Computed values

[G0W0 with spin-orbit coupling] MoN4Sc3 (space group I-43m): calculated VBM–CBM gap = 1.5 eV
[r2SCAN+rVV10] CdTe2 (space group Pa-3): calculated VBM–CBM gap = 0.7 eV [experiment: CdTe2 (Pa-3): band gap = 1.08 eV (film, indirect gap)]
[HSE] CaSbNO2 (space group Ima2): calculated VBM–CBM gap = 1.6 eV
[r²SCAN] Pd3Pt4Zr2 (space group C2/m): calculated VBM–CBM gap = 0.0 eV